Computed values

1. Sc3Zr3MnAs2 in P-62m: r2SCAN meta-GGA convex hull distance ΔE_hull 74 meV/atom, atomisation energy per atom 4.94 eV atom⁻¹, total DOS at the Fermi energy 0.62 per eV per atom, bare Sommerfeld coefficient 13.14 mJ/(mol K²), theoretical density 5.73 g/cm3
2. Cu3Sb in which nickel replaces 7 of 18 copper atoms: r2SCAN meta-GGA relative formation volume ΔVf/V_elements -16.3 %, formation energy relative to the pure elements 0.00570 eV/atom, energy above competing phases 0.13 eV/atom
3. a-Ta–Si–Hf–O (12.5 at.% Ta, 12.2 at.% Si, 6.6 at.% Hf and 68.8 at.% O): r2SCAN+rVV10 (remark: a learned potential made the glass) vibrational entropy S_vib at 300 K 2.20 k_B per atom, zero-point energy 83.0 meV/atom
4. Ba2SnGeO6 in P2_12_12_1: PET-MAD, harmonic, on a structure that the potential relaxed and DFT didn't first phononic band gap edge ratio from a machine-learned interatomic potential (upper/lower, 1 when there is no gap) 1.05, ZPE (MLIP) 58.9 meV/atom, MLIP vibrational entropy S_vib at 298 K 249 J/(mol K)
5. Sc2RuIr in Fm-3m, on the lattice of Sc2RuCo: PBEsol+DMFT Sommerfeld coefficient 4.256 mJ/(mol K²)
6. antiperovskite Mg3NSb: PET-OMAD-S (machine-learned potential) lowest zone-centre optic mode frequency (negative when imaginary) 153.0 cm^-1, orientation-averaged linear thermal expansion coefficient αL(300 K) 13.56 ppm/°C, average Grüneisen parameter at 300 K 1.519, isobaric heat capacity Cp at T = 300 K 110.60 J/(mol K), 298.15 K entropy 127.10 J/(mol K)
7. Gd5Ru2 in C2/c: r2SCAN meta-GGA convex hull distance ΔE_hull 0.0 meV/atom, atomisation energy per atom 4.94 eV atom⁻¹, total DOS at the Fermi energy 0.74 per eV per atom, bare Sommerfeld coefficient 12.18 mJ/(mol K²), theoretical density 8.81 g/cm3
8. Cu6MgO8 in Fm-3m: r2SCAN meta-GGA vibrational entropy at 50 K 14 J/(mol K), vibrational entropy at 100 K 60 J/(mol K), vibrational entropy at 200 K 172 J/(mol K), vibrational entropy at 298 K 274 J/(mol K), vibrational entropy at 600 K 499 J/(mol K), vibrational entropy at 1000 K 682 J/(mol K)
9. MoNiRh2 in Pmmn: r2SCAN meta-GGA convex hull distance ΔE_hull 0.0 meV/atom, atomisation energy per atom 5.50 eV atom⁻¹, total DOS at the Fermi energy 0.71 per eV per atom, bare Sommerfeld coefficient 6.72 mJ/(mol K²), theoretical density 11.27 g/cm3
10. Hf2WAu in P4/mmm: r2SCAN meta-GGA convex hull distance ΔE_hull 103 meV/atom, atomisation energy per atom 6.31 eV atom⁻¹, total DOS at the Fermi energy 0.74 per eV per atom, bare Sommerfeld coefficient 6.96 mJ/(mol K²), theoretical density 16.28 g/cm3, formation enthalpy with spin-orbit coupling -0.286 eV atom⁻¹
11. K2NaBP2 in C2/m: r2SCAN+rVV10 vibrational entropy at 50 K 26.4 J/(mol K), vibrational entropy at 100 K 75.6 J/(mol K), vibrational entropy at 200 K 150.0 J/(mol K), vibrational entropy at 298 K 200.4 J/(mol K), vibrational entropy at 600 K 297.0 J/(mol K), vibrational entropy at 1000 K 370.8 J/(mol K)
12. ZrWMo14 in Cmmm: r2SCAN meta-GGA convex hull distance ΔE_hull 19 meV/atom, atomisation energy per atom 5.79 eV atom⁻¹, total DOS at the Fermi energy 0.49 per eV per atom, bare Sommerfeld coefficient 18.4 mJ/(mol K²), theoretical density 10.53 g/cm3, formation enthalpy with spin-orbit coupling -0.005 eV atom⁻¹
13. Ca2LaNbO6 in R3: r2SCAN meta-GGA Cv(50 K) 31 J/(mol K), Cv(100 K) 86 J/(mol K), Cv(200 K) 165 J/(mol K), Cv(298 K) 202 J/(mol K), Cv(600 K) 235 J/(mol K), Cv(1000 K) 244 J/(mol K)
14. RhZn2 in Cmcm: r2SCAN meta-GGA convex hull distance ΔE_hull 0.0 meV/atom, atomisation energy per atom 3.22 eV atom⁻¹, total DOS at the Fermi energy 0.21 per eV per atom, bare Sommerfeld coefficient 1.50 mJ/(mol K²), theoretical density 9.63 g/cm3
15. Sc6BiSb3As2 in C2/m: r2SCAN meta-GGA convex hull distance ΔE_hull 32 meV/atom, atomisation energy per atom 4.52 eV atom⁻¹, total DOS at the Fermi energy 0.16 per eV per atom, bare Sommerfeld coefficient 4.4 mJ/(mol K²), theoretical density 5.73 g/cm3, formation enthalpy with spin-orbit coupling -1.202 eV atom⁻¹
16. cesium perchlorate (CsClO4) in F-43m: a learned potential, harmonic, at constant volume, on a structure that the potential relaxed and DFT didn't harmonic heat capacity at 298 K by a learned potential 102.0 J/(mol K); vs experimental value: CsClO4 (Pnma): heat capacity = 108.3 J/(mol K) (298.15 K, evaluated compilation)
17. CdP2 in Pna21: PET-OMAD-S (machine-learned potential) lowest zone-centre optic mode frequency (negative when imaginary) 55.42 cm^-1, orientation-averaged linear thermal expansion coefficient αL(300 K) 6.941 ppm/°C, average Grüneisen parameter at 300 K 0.804, isobaric heat capacity Cp at T = 300 K 66.18 J/(mol K), 298.15 K entropy 89.16 J/(mol K); vs experimental value: CdP2 (P43212): heat capacity = 68.19 J/(mol K) (300 K)
18. MgIr2Ge in Cmcm: r2SCAN meta-GGA convex hull distance ΔE_hull 82 meV/atom, atomisation energy per atom 5.31 eV atom⁻¹, total DOS at the Fermi energy 0.67 per eV per atom, bare Sommerfeld coefficient 6.28 mJ/(mol K²), theoretical density 13.44 g/cm3, formation enthalpy with spin-orbit coupling -0.324 eV atom⁻¹
19. Zr5C4N in Immm: r2SCAN meta-GGA convex hull distance ΔE_hull 0.0 meV/atom, atomisation energy per atom 7.60 eV atom⁻¹, total DOS at the Fermi energy 0.16 per eV per atom, bare Sommerfeld coefficient 3.8 mJ/(mol K²), theoretical density 6.68 g/cm3
20. NaNbO2 in P6_3/mmc: r2SCAN meta-GGA Cv(50 K) 4.4 J/(mol K), Cv(100 K) 23.2 J/(mol K), Cv(200 K) 58.4 J/(mol K), Cv(298 K) 76.4 J/(mol K), Cv(600 K) 92.8 J/(mol K), Cv(1000 K) 97.2 J/(mol K)
21. Zr2NiAl in P21/m: r2SCAN meta-GGA convex hull distance ΔE_hull 74 meV/atom, atomisation energy per atom 5.35 eV atom⁻¹, total DOS at the Fermi energy 0.70 per eV per atom, bare Sommerfeld coefficient 6.56 mJ/(mol K²), theoretical density 6.31 g/cm3
22. TaOF3 in Cmcm: r2SCAN+rVV10 Cv(50 K) 21.0 J/(mol K), Cv(100 K) 50.5 J/(mol K), Cv(200 K) 83.5 J/(mol K), Cv(298 K) 99.0 J/(mol K), Cv(600 K) 116.5 J/(mol K), Cv(1000 K) 121.5 J/(mol K)
23. SrCaGa2Sn2 in P63/mmc: r2SCAN meta-GGA convex hull distance ΔE_hull 0.0 meV/atom, atomisation energy per atom 3.32 eV atom⁻¹, total DOS at the Fermi energy 0.09 per eV per atom, bare Sommerfeld coefficient 1.32 mJ/(mol K²), theoretical density 5.19 g/cm3, formation enthalpy with spin-orbit coupling -0.639 eV atom⁻¹
24. La2MgCoAl in P4/mmm: r2SCAN meta-GGA convex hull distance ΔE_hull 129 meV/atom, atomisation energy per atom 3.72 eV atom⁻¹, total DOS at the Fermi energy 0.86 per eV per atom, bare Sommerfeld coefficient 10.10 mJ/(mol K²), theoretical density 4.85 g/cm3